Compound & Symmetry & Case & Theory & Remark & Result & observed \\
\hline
Li5Mg2Ag5 & C2/m & - & r²SCAN & - & ΔHf -0.2 eV atom⁻¹ & - \\
Dy3CuGeS7 & P6_3 & - & r²SCAN & - & largest linear electro-optic coefficient 0.99 pm/V; largest EO figure of merit n³r 18.2 pm/V; highest n³r normalized by the relative permittivity in the field direction 1.13 pm/V & - \\
VAgAl2 & P4/mmm & - & r²SCAN & - & worst-axis ρ0λ 40.8 ×10⁻¹⁶ Ω m² & - \\
GaCr3TiSe8 & R3m & - & r²SCAN and PBEsol+U & signs depend on the cell's orientation & piezo constant e15 -0.16 C m⁻²; piezo constant e22 0.06 C m⁻²; piezo constant e31 -0.02 C m⁻²; piezo constant e33 -0.01 C m⁻² & - \\
Ti4Te5 & P21/m & - & r²SCAN+rVV10 & the magnetic order is undecided & largest atom-resolved magnetic moment 1.17 Bohr magnetons; magnetisation μ0M 0.11 T; Fermi-level spin polarization magnitude 49 %; energy gain of the FM state over the most stable alternative spin configuration -3 meV per magnetic atom & - \\
Y2O3-SrO-Al2O3 glass (46.2 mol% SrO and 3.8 mol% Al2O3, balance Y2O3) & - & - & r²SCAN+rVV10 & a learned potential made the glass & mass density 4.821 g cm⁻³; modulus of elasticity in tension 94.448 GPa; average cation coordination number 5.825; average bond length 2.335 angstrom; formation energy per atom -3.561 eV atom⁻¹ & - \\
Tl4CeBi3S8 & R-3m & - & r²SCAN+rVV10 & - & energy above the convex hull 0.0 meV per atom; cohesive energy per atom 3.67 eV atom⁻¹; ρ 7.05 g cm⁻³; heat of formation with spin-orbit effects included -0.698 eV atom⁻¹ & - \\
La3Pd4Zn4 & Immm & (100) surface, ending in La3Pd4Zn4 over La3Pd4Zn4 & r²SCAN & - & mean tensile surface stress (τ11 + τ22)/2 0.8 N/m & - \\
Ba2CdP2 & Cmc2_1 & - & r²SCAN+rVV10 & - & stiffness matrix element C44 22.3 GPa; stiffness matrix element C55 32.9 GPa; stiffness matrix element C66 32.1 GPa & - \\
PbCd4Se5 & I4/mmm & - & GGA-PBEsol & - & average DOS within approximately ±0.2 eV of the Fermi level 0.138 states/eV per atom & - \\
Pt5AlSn & P4/mmm & neutral antisite Sn on the Pt sublattice (12-fold site), calculated in a cell of 28 atoms & GGA-PBEsol & - & average DOS within approximately ±0.4 eV of the Fermi level 0.263 states/eV per atom & - \\
ZnBeTe2 & P-4m2 & - & HSE & - & theoretical band gap 2.5 eV & - \\
Sr3PbNiO6 & R-3c & - & r²SCAN+U & - & dNN(Ni–O) 2.10 angstrom; dNN(Pb–O) 2.23 angstrom; dNN(Sr–O) 2.52 angstrom & - \\
Sr3Re2O9 & R-3m & - & r²SCAN & - & dNN(Re–O) 1.83 angstrom; dNN(Sr–O) 2.60 angstrom & - \\
H-type La2Si2O7 & P-1 & In substituting for La (site 1 of 4), 1 in 8 & DFT-LDA & doubtful: it includes the strain energy of another functional's geometry & substitutional energy 6.6 eV & - \\
Ti4Mg3 & P6/mmm & - & SCAN & - & average DOS within approximately ±0.2 eV of the Fermi level 1.419 states/eV per atom & - \\
PSeBr & P2_1/c & (1 0 -1) facet & the study of adsorption in HSE06+D4 (starting from r²SCAN+rVV10's structures) & - & adsorption energy E_ads of CO calculated using HSE06 with the D4 dispersion correction -0.13 eV & - \\
Ca2InF7 & P21/c & - & HSE & - & theoretical band gap 7.6 eV & - \\
B7NP6 & I-4m2 & - & r²SCAN & - & hole effective mass (harmonic mean over directions) 0.303 mₑ & - \\
4H-stannic sulfide & P6_3mc & - & PBEsol on HSE06 bands + SOC & - & directionally averaged electron mobility at 300 K 90.40 cm²/(V s); electron mobility (⊥ c, 300 K) 98.55 cm²/(V s); electron mobility parallel to c at 300 K 74.10 cm²/(V s) & SnS2 (P-3m1): electron mobility = 51.5 cm²/(V s) (295 K, Hall mobility, highest value in a review's table), electron mobility = 50 cm²/(V s) (single crystal) \\
Ra2NF & R-3m & - & r²SCAN & - & net magnetization 0.0 μB per atom & - \\
NaCd2CrF8 & Cmmm & - & r²SCAN+U & - & electric field gradient Vzz at Cr 2.30 ×10²¹ V/m²; Cr quadrupolar asymmetry parameter ηQ 0.39; Cr quadrupolar coupling magnitude 8.34 MHz; highest NQR transition frequency for Cr 4.27 MHz & - \\
AlB2-type yttrium diboride & - & - & r²SCAN & - & net magnetization 0.0 μB per atom & - \\
V2.25Ti0.75B4 & Immm & random-alloy phase & r²SCAN & - & alloy mixing energy E_mix -4.7 meV per atom; interaction parameter of mixing Ω_mix -0.059 eV per shared site; ρ 5.28 g cm⁻³; excess volume over the linear Vegard interpolation between end members -0.3 % & - \\
LuHCl & R-3m & - & r²SCAN+rVV10 & - & wavelength of the reflectance dip 740 nm; R at the reflectance dip 24 % & - \\
RuSn2 & I4/mcm & -2.4% strain along the [100] axis, no transverse cell relaxation & PET-OMat-S (machine-learned potential) & - & strain energy per atom 7.183 meV per atom; σ (uniaxial, tension positive) -4.871 GPa & - \\
KIn(CO3)2 & R-3 & - & r²SCAN & - & average electron effective mass 0.96 mₑ & - \\
GeOF2 & P2_1 & - & r²SCAN+rVV10 & - & Ge 4s electron count per atom (filled states) 0.5; occupied Ge 4s band center relative to the valence band maximum -6.79 eV; Ge 4p electron count per atom (filled states) 0.8; occupied Ge 4p band center relative to the valence band maximum -3.58 eV; O 2p electron count per atom (filled states) 5.0; occupied O 2p band center relative to the valence band maximum -1.60 eV & - \\
pyromorphite (lead chloride phosphate) & - & - & r²SCAN0 & - & ΔHf -2.1 eV atom⁻¹ & - \\
HoMn4Al8 & I4/mmm & dilute In impurity & r²SCAN & it replaces Al; with a chemical potential of -0.23 eV for the replaced atom & enthalpy of solution from the pure element 0.46 eV & - \\
Zr2CuSn & P4/mmm & same cell size and shape as Ti2CuSn & HSE12s & - & frequency of the lowest Γ-point optical mode (negative values denote imaginary frequencies) 142.6 1/cm & - \\
Tl2GeSe3 & P-1 & Ge-site vacancy & r²SCAN+rVV10 with HSE06 band edges & further charges may be stable & (2+/0) transition level above the valence band 0.13 eV; (2+/0) transition level below the conduction band 1.47 eV; (0/2−) transition level above the valence band 0.85 eV; (0/2−) transition level below the conduction band 0.75 eV; (2−/4−) transition level above the valence band 1.12 eV; (2−/4−) transition level below the conduction band 0.48 eV & - \\